r²SCAN gives orthorhombic TiNiAs in Pnma a frequency of the lowest-lying optical mode of 98 cm-1, a highest Γ-point phonon frequency without LO–TO splitting of 303 cm-1 and an RMS phonon frequency of 211 cm-1.
GGA-PBE predicts that orthorhombic Sc3Pt5 in Cmmm has a theoretical density of 13.53 g/cm³, a cohesion energy of 6.14 eV per atom and a DOS(EF) of 0.49 per eV per atom.
r²SCAN gives tetragonal NaSrN in P42/mmc a magnetization M of 0.00 μ_B/atom.
r2SCAN with independent particles and r2SCAN's gap, at long wavelengths predicts that tetragonal Li2MgGeS4 in I-4 (gap: own, wavelength: 589, thickness: 500) has a n(0) (IPA) of 2.14 and a long-wavelength birefringence in the independent-particle approximation of 0.016.
In experiments on BaAg2GeS4 (I-42m), the volume is 23.36 Å³/atom (diffraction). PBEsol, at 300 K with vibrations predicts that tetragonal BaAg2GeS4 in I-42m has a PBEsol volume at 300 K including vibrational effects of 23.04 Å³ per atom.
r2SCAN, from the optical spectrum predicts that SrNiSi3 in I4mm has a free-carrier plasma energy of 4.85 eV.
GGA-PBEsol gives BaSi in Cmcm a Debye temperature (elastic) of 217.7 K.
r²SCAN gives hexagonal EuGaBO4 in P63 (remark: the magnetic order is undecided) a magnetization M of 1.00 μ_B/atom.